Cs2HgGaI3 (space group Immm, no. 71)
functional: r2SCAN+rVV10
wavelength (dip in reflectance): 510 nm
reflectance (dip in reflectance): 13 %

amorphous Hf84Mg16 oxynitride with 49% N
functional: r2SCAN+rVV10
remark: a learned potential made the glass
electronic dielectric constant: 5.77
static dielectric constant: 27.0

VFeRhPt (space group Pmmm, no. 47), at a pressure of 3 GPa
functional: MACE-MPA-0 (machine-learned potential)
volume: 13.5 Å³ per atom

La2ScAs2 (space group P4/mbm, no. 127)
functional: r2SCAN+rVV10
net magnetic moment: 0.12 μB per atom

Ruddlesden–Popper Ba3Zr2O7, interstitial oxygen (O_i)
functional: HSE06 hybrid DFT
transition level above valence band (0/-2): 2.56 eV
transition level below conduction band (0/-2): 2.12 eV

melt-quenched amorphous Ge–As–Se (9 at.% Ge, 8 at.% As and 83 at.% Se)
functional: r2SCAN+D3
remark: a learned potential made the glass
formation energy: -0.014 eV/atom

KWF5 (space group C2/c, no. 15)
functional: r2SCAN+U
electron density of states mass: 22 m_e
effective density of conduction states at 300 K: 2.6e+21 per cm³
distance to the next conduction band of its spin: 0.97 eV
hole density of states mass: 33 m_e
effective density of valence states at 300 K: 4.8e+21 per cm³
distance to the next valence band of its spin: 0.27 eV

FeTi2(PO4)3(10-11) (space group R-3c, no. 167), terminated by half a layer of PO2, with O beneath
functional: r2SCAN meta-GGA
tensile surface stress averaged over directions: 0.8 N/m

Ag3AuTe2 (space group Ibam)
functional: r2SCAN+rVV10
calculated band gap with spin-orbit coupling: 0.00 eV
observed: Ag3AuTe2 (cubic petzite, I4132): band gap = 0.58 eV (powder, 300 K, UV-Vis-NIR diffuse reflectance)

Ba3AgPuS6 (space group R-3c, no. 167)
functional: r2SCAN+rVV10
nearest neighbours (Pu–S): 2.60 Å
nearest neighbours (Ag–S): 2.86 Å
nearest neighbours (Ba–S): 3.15 Å

Y2NiTiO6 (space group P21/c, no. 14)
functional: r2SCAN+U shifted to the HSE06 gap
onset of direct absorption at 1 per μm: 4.58 eV
calculated onset above band gap: 0.15 eV
onset of direct absorption at 10 per μm: 4.70 eV
direct absorption at 589 nm: 0.00 per μm
efficiency of an ideal solar cell 0.5 μm thick by direct absorption: 0.0 %

Mg2Sc2Cu3Zn (space group P-4m2, no. 115)
functional: DFT-LDA
formation energy: -0.22 eV per atom

Ca5TeSe4 (space group Immm, no. 71), at a pressure of 1.5 GPa
functional: BLYP
volume: 27.9 Å³ per atom

Ca2MgZnBi4 (space group I-4m2, no. 119), neutral missing magnesium atom (VMg), Mg-rich chemical potentials
functional: r2SCAN+rVV10
formation energy: 1.06 eV

melt-quenched amorphous ITO (In:Sn = 66:34)
functional: r2SCAN+rVV10
remark: a learned potential made the glass; this method failed its lab check; its conductivities tend to be low
Allen-Feldman thermal conductivity (600 K): 0.883 W/(m K)

Zn2BeO3(101) (space group Cc, no. 9)
functional: r2SCAN+rVV10
surface energy: 1.42 J/m²

BaPd4Al8 (space group I4/mmm, no. 139)
functional: r2SCAN meta-GGA
reflectance (450 nm): 51 %
reflectance (550 nm): 53 %
reflectance (633 nm): 55 %
reflectance (650 nm): 55 %

Sn4SSe2Te (space group R3m, no. 160), using the Ge4SSe2Te cell parameters
functional: r2SCAN meta-GGA
mean distance to the nearest neighbour: 2.869 Å

rutile TiO2, hydrogen interstitial adjacent to a missing oxygen atom (H_i–v_O)
functional: HSE06 hybrid DFT
remark: sensitive to the host's soft mode; v_O–H_i(+3) may not be converged
binding energy (positive if they attract) (v_O(+2) + H_i(+1) → v_O–H_i(+3)): -0.04 eV

Ba(OH)Br (space group Pnma, no. 62), fluorine dopant on an oxygen site (FO)
functional: HSE06 hybrid DFT
transition level above valence band (+1/-1): 3.77 eV
transition level below conduction band (+1/-1): 1.98 eV

Cu2ZnSi0.875Ge0.125S4 (space group Pmn21, no. 31), random solid solution
functional: HSE06 hybrid DFT
calculated band gap with spin-orbit coupling: 2.42 eV
calculated gap bowing: 1.25 eV

Hf2Ti4N3S3 (space group C2/c, no. 15)
functional: r2SCAN meta-GGA
volume: 13.0 Å³ per atom

Y2Bi (space group I4/mmm, no. 139)
functional: r2SCAN+rVV10
interband ε2 (3 eV): 13
interband ε2 (5 eV): 10

Hf5Sn3(11-20) (space group P63/mcm, no. 193)
functional: r2SCAN meta-GGA
work function: 4.58 eV

La2Rh2AlSi (space group P4mm)
functional: HISS
lowest optical phonon at the zone centre (negative if imaginary): 98.68 cm⁻¹

Pd2AlSn (space group P4/mmm, no. 123)
functional: r2SCAN meta-GGA
electrons per atom (filled shells, Pd 4d): 9.4
band centre from the Fermi level (filled shells, Pd 4d): -3.73 eV
electrons per atom (filled shells, Al 3p): 2.1
band centre from the Fermi level (filled shells, Al 3p): -4.35 eV
electrons per atom (filled shells, Sn 5s): 1.4
band centre from the Fermi level (filled shells, Sn 5s): -7.49 eV

Hg3HfSe2F6 (space group P-3m1, no. 164)
functional: HSE06 hybrid DFT
calculated least direct gap: 4.83 eV
calculated band gap with spin-orbit coupling: 4.46 eV
calculated least direct gap with spin-orbit coupling: 4.85 eV

SrZr(BO3)2 (space group R-3, no. 148), negative charge carriers (e⁻)
functional: r2SCAN + spin-orbit coupling
Seebeck coefficient at 900 K (doping 1e+18 per cm³): -818 μV/K
Seebeck coefficient at 900 K (doping 1e+19 per cm³): -620 μV/K
Seebeck coefficient at 900 K (doping 1e+20 per cm³): -421 μV/K
Seebeck coefficient at 900 K (doping 1e+21 per cm³): -224 μV/K

K2LiSrCl5 (space group Cmc21, no. 36)
functional: r2SCAN+rVV10
electrons per atom (filled shells, K 3p): 6.0
band centre from the valence band top (filled shells, K 3p): -11.16 eV
electrons per atom (filled shells, Cl 3p): 5.8
band centre from the valence band top (filled shells, Cl 3p): -1.11 eV

BaCu2BSe4 (space group I-42m, no. 121)
functional: r2SCAN meta-GGA
field gradient Vzz (Se): -26.1 ×10²¹ V/m²
field gradient's asymmetry (Se): 0.27

zircon-type ScAsO4 (space group I41/amd), holes
functional: HSE06 + spin-orbit coupling
Seebeck coefficient at 900 K (doping 1e+18 per cm³): 860 μV/K
Seebeck coefficient at 900 K (doping 1e+19 per cm³): 661 μV/K
Seebeck coefficient at 900 K (doping 1e+20 per cm³): 463 μV/K
Seebeck coefficient at 900 K (doping 1e+21 per cm³): 269 μV/K

Mn2Bi3 (space group R-3c, no. 167)
functional: r2SCAN + spin-orbit coupling
spin magnetisation: 0.61 T